DFT results

BaZr₄N₆ (#63) | r2SCAN meta-GGA | energy above hull 13 meV/atom | cohesive energy 6.56 eV/atom | density 6.36 g/cm³
C₁₁H₁₃NO (#4) | r²SCAN+rVV10 | distance to the next valence band 0.09 eV
Ru₂P (#62) | r2SCAN meta-GGA | shear modulus 73.3 GPa | Young's modulus 201 GPa | Poisson ratio 0.37 | density 9.82 g/cm³ | hydrostatic bulk modulus 252 GPa | universal anisotropy index 2.5 [expt.: density = 9.855 g/cm³ (x-ray)]
SiO₂ (#14) | DFT (PBEsol) | lowest optical phonon at the zone centre (negative if imaginary) 16.35 cm⁻¹ | mean electronic relative permittivity 2.275 | long-wavelength refractive index (mean over directions) 1.508 [expt.: SiO2 (amorphous): electronic permittivity = 2.25; SiO2 (quartz, P3121): refractive index = 1.544 (at 589 nm, birefringent)]
FeAl₃ (#63) | r2SCAN meta-GGA | nearest neighbours (Fe–Al) 2.45 Å
Ru₃Al₂B₂ (#65) | r2SCAN meta-GGA | permittivity at 633 nm (ε1) 4.3 | permittivity at 633 nm (ε2) 17
zinc-blende ZnS (F-43m), Ag on Zn's site next to Na on Zn's site | HSE06 hybrid DFT (remark: the host may rearrange around Ag_Zn–Na_Zn(+1)) | binding energy (positive if they attract) (Ag_Zn(+1) + Na_Zn(-1) + h⁺ → Ag_Zn–Na_Zn(+1)) 1.01 eV
KHgCoCl6 (C2) | r²SCAN+U+rVV10 | magnetic moment 0.00 μB/atom
EuIr₂Si₂ (#139) | HSEsol | Debye temperature 392 K [expt.: Debye temperature = 270 K (single crystal, calorimetric, low-temperature specific heat)]
SrRh₃Zn₂ (#191) | DFT (PBEsol) (remark: without LO-TO splitting) | highest zone-center phonon 282 cm-1
CsCaVS₄ (#11) | r²SCAN+rVV10 | distance to the next valence band 0.02 eV
LiTlPuCl5 (C2/c) | r²SCAN+U | electrons per atom (filled shells, Cl 3p) 5.5 | band centre from the valence band top (filled shells, Cl 3p) -2.67 eV
MgHfPd₂Ga₂ (#164) | r2SCAN meta-GGA | unscreened plasma energy of free electrons 5.71 eV | least unscreened plasma energy over polarisations 5.50 eV | lowest plasmon 13.65 eV | plasmonic quality −ε1/ε2 at 633 nm 0.19 | sunlight absorbed by an opaque piece 40 % | daylight through a 10 nm film 34 %
Mg₂Ir₃P (#166) | r2SCAN meta-GGA | plasma frequency 3.32 eV | rms Fermi velocity 4.08 ×10⁵ m/s | resistivity times mean free path 19.0 ×10⁻¹⁶ Ω m² | lowest plasma frequency 2.81 eV | highest plasma frequency 4.15 eV | resistivity times mean free path along best axis 13.3 ×10⁻¹⁶ Ω m²
C₂₆H₂₈Cl₂N₄O₂RuS₂ (#5) | HSE06 hybrid DFT | theoretical least direct gap 3.12 eV | theoretical band gap with spin-orbit coupling 3.00 eV
(212)-oriented ScGa₂Ge surface (#123) | r2SCAN meta-GGA | work function 3.99 eV